First-principles data

| compound | symmetry | method | remark | isochoric heat capacity (50 K) [J/(mol K)] | isochoric heat capacity (100 K) [J/(mol K)] | isochoric heat capacity (200 K) [J/(mol K)] | isochoric heat capacity (298 K) [J/(mol K)] | isochoric heat capacity (600 K) [J/(mol K)] | isochoric heat capacity (1000 K) [J/(mol K)] | experiment |
|---|---|---|---|---|---|---|---|---|---|---|
| ThRu2 | Fd-3m | DFT (r2SCAN) | - | 37.5 | 60.0 | 70.5 | 72.9 | 74.4 | 74.7 | - |
| CuF6Ga | R-3 | DFT (r2SCAN) | - | 20.0 | 68.0 | 132.8 | 161.6 | 188.8 | 195.2 | - |
| F7LiSb2 | Pnma | r2SCAN+rVV10 | - | 54 | 115 | 183 | 212 | 239 | 245 | - |
| F6GaInNi | P312 | r2SCAN+U | - | 52.2 | 99.9 | 163.8 | 191.7 | 215.1 | 221.4 | - |
| NiO3V | P-1 | r2SCAN+U | - | 7.0 | 30.5 | 71.5 | 93.0 | 115.0 | 121.0 | - |
| Ba2TaMoN5 | Cmc21 | DFT (r2SCAN) | - | 45.9 | 90.9 | 144.0 | 174.6 | 207.9 | 217.8 | - |
| Al2GaN3 | Cc | DFT (r2SCAN) | - | 4.8 | 24.0 | 64.2 | 94.2 | 131.4 | 142.8 | - |
| BiTe2 | C2/m | r2SCAN+rVV10 | - | 46.8 | 65.1 | 72.0 | 73.5 | 74.4 | 74.7 | - |
| beta-BiCsS2 | - | r2SCAN+rVV10 | - | 50.8 | 74.0 | 90.8 | 95.2 | 98.8 | 99.2 | - |
| MoS2SeTeW | P3m1 | r2SCAN+rVV10 | - | 28.2 | 72.0 | 118.2 | 133.8 | 145.2 | 148.2 | - |
| cubic B7BrMg3O13 boracite | - | DFT (r2SCAN) | - | 36 | 94 | 221 | 319 | 485 | 552 | - |
| GeSc2Se | R-3m | DFT (r2SCAN) | - | 21.6 | 60.0 | 86.8 | 93.6 | 98.0 | 99.2 | - |
| Rb | Im-3m | DFT (r2SCAN) | At 298 K the displacement of Rb is too large for harmonic theory to hold | 23.2 | 24.5 | 24.8 | 24.9 | 24.9 | 24.9 | heat capacity 7.36 cal/(mol K) (bcc) |
| ClInO3Se | Pbca | r2SCAN+rVV10 | - | 29.4 | 64.2 | 101.4 | 120.0 | 139.8 | 145.8 | - |
| CaFeTeO6 | P312 | r2SCAN+U | Force constants that were fitted to randomly displaced supercells do give a clearly imaginary mode, which these waves may have missed | 20.7 | 63.0 | 128.7 | 166.5 | 206.1 | 217.8 | - |
| O5Ti3 | C2/m | r2SCAN+U | - | 12.8 | 51.2 | 116.0 | 150.4 | 184.8 | 193.6 | heat capacity 154.8 J/(mol K) (298.15 K, evaluated compilation) |